formula; symmetry; system; observed; functional; remark; theoretical bandgap [eV]
Mg2AlO2(BO3); Pbam; -; -; HSE06; -; 7.27
Ti4C; Pm-3m, #221; -; -; WC; -; 0.00
Sc2In2Al3N7; Cm, #8; [010] axis strained by -2.4%, remaining dimensions unchanged; -; PBEsol; -; 1.78
PbBiSbO6; P-31c, #163; -; -; HSE06; -; 2.42
Cu3BSe4; I-42m; -; -; HSE06; -; 0.00
InAlSbAs; P3m1; -; -; HSE06; -; 0.65
C17H15N3OS; P-1, #2; -; -; HSE06; -; 2.74
orthorhombic LaFeO3; Pnma, #62; -; -; r2SCAN+rVV10; -; 1.70
Sc2O2Se; P63/mmc, #194; -; -; HSE06; -; 2.17
V12MnSi3; Pmmm, #47; -; -; r2SCAN; -; 0.00
Ba4MnN4; P-1, #2; -; -; HSE06; -; 0.48
Ba2SSe; R-3m, #166; uniaxial strain ∥ [0001]: -2.4%; -; HLE16; -; 3.42
AsF3; Cmcm; -; -; HSE06+D3; -; 5.20
CsInP2S7; C2; -; -; HSE06; -; 3.14
Pd7Ni; Fm-3m, #225; -; -; LDA; -; 0.00
LaCrO3; R-3c, #167; -; LaCrO3 (orthorhombic, Pnma): optical gap = 3.4 eV (optical measurement); r2SCAN; -; 2.49
AlB2N3; P-4m2; at 4.5 GPa; -; LDA; -; 2.21
Sr2PtAlO6; R-3m; -; -; HSE06; -; 0.00
IrSb; P63/mmc, #194; -; -; HSE06; -; 0.00
Ru2Ge; Pnma, #62; -; -; PBEsol; -; 0.00
Cs5CuSb2; R-3m, #166; -; -; HSE06; -; 1.39
antifluorite Mg2Ge; -; -; band gap = 0.57 eV (optical indirect gap); HSE06; -; 0.52
AgAuCl4; C2/m, #12; -; -; HSE06+D3(BJ); -; 1.70
C11H12N4; P-1, #2; -; -; HSE06; -; 2.97
TaHfMo2P4; Amm2, #38; -; -; optB88-vdW; -; 0.00
C6H12N2S4; P-1; at 2 GPa; -; HSE06+D3(BJ); -; 1.09
Ac3Al2MoO9; P-3m1, #164; -; -; HSE06; -; 2.61
Ag3SnF7; Cm, #8; at p = 8 GPa; -; DD-PBE0; -; 3.73
In2Se5S; P1; +2% uniaxial strain along [001]; -; LDA; -; 0.33
BaMnIrP2; I-4m2; -; -; HSE06; -; 0.00
α-SnSe; -; r2SCAN+rVV10 optimized structure; band gap = 0.96 eV (orthorhombic alpha-SnSe, single crystal, 300 K); r2SCAN with spin-orbit coupling; -; 0.86
Nd2Ta2O7Cl2; C2/m; -; -; HSE06; 4f levels left out; 4.68